DFT results

BaNiAc2O5 in Immm | r²SCAN+U | volume: 17 Å3/atom
Na4Lu3FeO8 in C2/m, double counting: following, kelvin: 600 | PBEsol+DMFT at 600 K, paramagnetic | paramagnetic DMFT band gap: 4.5 eV | maximum persistent local magnetic moment along one axis in the paramagnetic state (DMFT): 4.7 Bohr magnetons | maximum instantaneous local moment along a single axis (DMFT): 4.77 Bohr magnetons
NiCl in Fm-3m | SevenNet-0 (machine-learned potential) | volume: 15 Å3/atom
IrTaTe4 in P21/m | r²SCAN+rVV10 | volumetric mass density: 8.99 g/cm³ | signed distance to the hull of all other phases (positive above): 11 meV/atom | cohesive energy E_c: 4.73 eV per atom | D(E_F): 0.16 per eV per atom
half-Heusler TiNiGe in F-43m, at 6 GPa | AM05 | electron band mass: 0.90 m₀
PtSc2N2 in I4/mmm | phonons alone in PBEsol, at 300 K | electron mean free path at 300 K: 34.5 nm
K2AgNbO4 in Amm2 | r2SCAN meta-GGA | E_f: -2.1 eV per atom
As2Te3 in P21/c | r2SCAN meta-GGA | maximum eigenvalue of the hole effective-mass tensor: 4.87 m₀ | separation ΔE between the top valence band and the next lower band at the hole band edge: 0.26 eV | smallest splitting between the lowest and next conduction bands near the conduction band minimum: 0.00 eV | minimum energy spacing between the highest and second-highest valence bands near the band edge: 0.09 eV | magnitude of the exchange splitting of the conduction band edge: 0.00 eV | depth of the highest opposite-spin valence state below the valence band maximum: 0.00 eV [lab value: hole mass = 0.5 m_e (monoclinic, density-of-states)]
BaLaScHfO6 in R3 | HSE06 hybrid DFT | E_f: -3.5 eV per atom
InAl2P2Sb in I-4m2 | DFT (PBEsol) | electron band mass: 0.19 m₀
PbSrHf2O6 in Amm2, same cell size and shape as BaSrHf2O6 | PBE0@PBE | calculated minimum vertical band gap: 5.862 eV
3R-LaCuO2 | r2SCAN meta-GGA | volumetric mass density: 5.39 g/cm³ | signed distance to the hull of all other phases (positive above): 19 meV/atom | cohesive energy E_c: 5.87 eV per atom
ReBe12 in I4/mmm | r²SCAN, from the Fermi surface | average plasma frequency: 4.57 eV
alpha′-Ag3In in Pm-3m, -1.5% equibiaxial strain in (001), other strain components zero | r2SCAN meta-GGA | out-of-plane (c-axis) ρλ product: 9.162 10⁻¹⁶ Ω m² | mean in-plane normal stress in the tension-positive convention: -2.900 GPa
ScNiGa in P-62m | r2SCAN meta-GGA | volumetric mass density: 6.26 g/cm³ | signed distance to the hull of all other phases (positive above): 9 meV/atom | cohesive energy E_c: 4.51 eV per atom | D(E_F): 0.80 per eV per atom
LiMgZn3P3 in Cm | r²SCAN+rVV10 | volumetric mass density: 3.82 g/cm³ | signed distance to the hull of all other phases (positive above): 41 meV/atom | cohesive energy E_c: 2.89 eV per atom
Tl2Sn in I4/mmm | r2SCAN meta-GGA | volume: 30 Å3/atom
NbP in I41md, biaxially strained by +0.5% in the (001) plane | HSEsol+SOC | calculated band-gap energy: 0.0 eV [lab value: unstrained NbP (non-centrosymmetric tetragonal, I41md): band gap = 0 eV (metallic, no gap)]
Li2PdO2 in Immm, -0.75% axial strain in the [010] direction | DFT (PBE) | volume: 11 Å3/atom [lab value: unstrained Li2PdO2 (Immm): volume = 10.41 Å³/atom (diffraction)]
RbMn2AlO6 in Cmcm | HSE06 hybrid DFT | calculated smallest direct gap: 4.23 eV
ordered In0.5Al0.5P in P-4m2, -1.6% axial strain in the [110] direction | PBEsol on HSE06 bands + spin-orbit coupling | electron mobility averaged over all directions at 300 K: 350.0 cm2/V·s | μ_n (∥ stress, 300 K): 169.5 cm2/V·s | average μ_e perpendicular to the stress direction at T = 300 K: 440.2 cm2/V·s | 300 K hole mobility μ_p, avg. over crystal directions: 262.9 cm2/V·s | hole mobility along the stress direction at 300 K: 342.6 cm2/V·s | average hole mobility perpendicular to the stress at 300 K: 223.1 cm2/V·s [lab value: In0.5Al0.5P (alloy, F-43m): electron mobility = 400 cm²/(V s) (1e+17 carriers per cm³, 300 K, n-type, Se-doped)]
Hf2Li in I4/mmm | r2SCAN meta-GGA | E_f: 0.2 eV per atom
MoI3 in R-3 | r²SCAN+rVV10 | volume: 36 Å3/atom
HgThTe in P4/nmm | r²SCAN+rVV10 | volumetric mass density: 10.90 g/cm³ | signed distance to the hull of all other phases (positive above): 63 meV/atom | cohesive energy E_c: 4.08 eV per atom | D(E_F): 0.94 per eV per atom
rutile ZnF2 in P42/mnm | DFT (PBE) | calculated minimum vertical band gap: 3.475 eV [lab value: band gap = 7.0 eV]
MnNi2P in Cmcm | r²SCAN+rVV10 | volumetric mass density: 7.24 g/cm³ | signed distance to the hull of all other phases (positive above): 77 meV/atom | cohesive energy E_c: 4.69 eV per atom | D(E_F): 0.50 per eV per atom
rocksalt ScN, biaxially strained by -1.2% in the (001) plane | LAK | calculated minimum vertical band gap: 1.445 eV [lab value: unstrained ScN (rock-salt, Fm-3m): smallest direct gap = 2.1 eV]
Ta3O7F in Imm2 | r2SCAN meta-GGA | E_f: -3.1 eV per atom
Cs2MgBeCl6 in Fm-3m | HSE06 hybrid DFT | calculated smallest direct gap: 4.50 eV | volumetric mass density: 3.51 g/cm³
HfMn3Fe3Ge6 in P2 | r2SCAN meta-GGA | density of states within about 0.4 eV of the Fermi energy: 0.493 states/eV per atom | DOS spin polarization near E_F: 4.21 % | maximum local spin moment: 2.821 Bohr magnetons
MoBe4C3 in P63/mmc | r2SCAN meta-GGA | volume: 8 Å3/atom
Hg in a 400 nm thick Ga21In15N36 layer doped to 3.5 × 10¹⁷ cm⁻³ | VASP (PBE+U) | log10 of the Shockley–Read–Hall lifetime: -5.73 s